crystal & space group & case & functional & remark & result & experiment \\
\hline
Hf$_3$Si$_2$/Si(100) Schottky contact, with Pd segregated at the interface & - & - & DFT-r2SCAN & - & interface energy 0.74 J m-2 & - \\
Sr3Ga3Ge2SbO14 & P321 & holes & HSE06 with spin–orbit coupling & The holes are so heavy that they may hop rather than move in bands, which the calculation assumes & maximum power factor divided by relaxation time at 300 K 12 ×10¹⁰ W/(m K² s); maximum power factor divided by relaxation time at 600 K 14 ×10¹⁰ W/(m K² s); maximum power factor divided by relaxation time at 900 K 13 ×10¹⁰ W/(m K² s) & - \\
rhombohedral Al2 C1 S1 & R-3m, No. 166 & - & diffusion Monte Carlo on cohesion (with LDA's fixed nodes) & - & DMC atomization energy per atom 5.13 eV per atom & - \\
trigonal K3 Lu3 S5 Se1 & P31m, No. 157 & - & DFT-HSE06 & - & calculated bandgap energy 3.35 eV & - \\
monoclinic Np1 O10 P2 Zn2 & C2/m, No. 12 & - & DFT-r2SCAN & - & magnitude of m$_s$(Np) with SOC 0.79 μB; net spin magnetic moment including spin–orbit interaction 0.93 μB per formula unit & - \\
LaFeO3 & Pm-3m & - & WC & - & calculated bandgap energy 0.00 eV & - \\
ZnScSe2 & R-3m & on the lattice of MgScSe2 & DFT-r2SCAN & - & in-plane ρ$_0$ × λ (⊥ c) 25.10 10⁻¹⁶ Ω m²; ρλ along the c-axis 18.10 10⁻¹⁶ Ω m² & - \\
orthorhombic Co3 Ge5 Tb2 & Ibam, No. 72 & - & DFT-r2SCAN & - & total magnetic moment without the 4f contribution 0.91 μB per formula unit; μ₀M (excl. 4f moments) 0.066 T; percent spin polarization at the Fermi level excluding 4f moments -10 & - \\
orthorhombic Ca1 O6 Pb2 Pt1 & Cmmm, No. 65 & at p = 5 GPa & r²SCAN+SOC & - & V/N 13.6 A^3/atom & - \\
cubic Ba6 F1 N1 Pb2 & Fm-3m, No. 225 & - & r²SCAN+rVV10 & - & Ba 5d PDOS at E$_F$ (states/eV/Ba atom) 0.030; Pb 6s PDOS at E$_F$ (states/eV/Pb atom) 0.00; Pb 6p PDOS at E$_F$ (states/eV/Pb atom) 0.008; N 2p PDOS at E$_F$ (states/eV/N atom) 0.00; F 2p PDOS at E$_F$ (states/eV/F atom) 0.00 & - \\
monoclinic Au1 Ge8 La4 Pt3 & Cm, No. 8 & - & DFT-r2SCAN & - & V/N 21.5 A^3/atom & - \\
Sr3Ge2As4 & C2/c & - & r²SCAN+rVV10 & - & E above hull 11 meV atom⁻¹; cohesion energy 3.87 eV per atom; ρ$_{calc}$ 4.74 g/cm³ & - \\
trigonal Ag1 Cr1 F6 Mg1 & P-31c, No. 163 & - & r²SCAN+U & - & phonon cut-off frequency ν$_{max}$ 612 cm⁻¹; centroid of the phonon DOS 290 cm⁻¹; first-moment Debye temperature 557 K; max. phononic bandgap width 32 cm⁻¹; ZPE 54.0 meV atom⁻¹; c$_v$ at 298 K 0.622 J g⁻¹ K⁻¹ & - \\
orthorhombic Ca3 In1 P3 & Pnma, No. 62 & negative charge carriers (e⁻) & HSE06 with spin–orbit coupling & - & Seebeck coefficient at 900 K and a carrier concentration of 1e+18 cm⁻³ -572 μV/K; Seebeck coefficient at 900 K and a carrier concentration of 1e+19 cm⁻³ -375 μV/K; Seebeck coefficient at 900 K and a carrier concentration of 1e+20 cm⁻³ -189 μV/K; Seebeck coefficient at 900 K and a carrier concentration of 1e+21 cm⁻³ -55 μV/K & - \\
tetragonal Ge1 La1 Pt1 & I4$_1$md, No. 109 & - & DFT-r2SCAN & - & electron-phonon interaction constant λ$_{el}$-ph 0.95; share of the total EPC constant due to the three lowest-frequency phonon branches 34 %; critical temperature for superconductivity 5.8 K; anisotropic superconducting transition temperature 6.5 K; T$_c$^McMillan 6.0 K; superconducting transition temperature from the Allen–Dynes formula 6.3 K & electron–phonon coupling constant 0.67 (tetragonal LaPtSi-type, ordered ternary variant of alpha-ThSi2, by McMillan's formula, specific heat and Tc), superconducting temperature 2.9 K (by heat capacity, on a polycrystal) \\
Ba12MoSn4P11 & P1 & - & r²SCAN+rVV10 & the magnetic order is undecided & largest local moment 1.90 μB; μ$_{0M}$ 0.04 T; magnetic energy difference ΔE = E$_{other}$ − E$_{FM}$ (lowest-energy other order) 1 meV per magnetic atom & - \\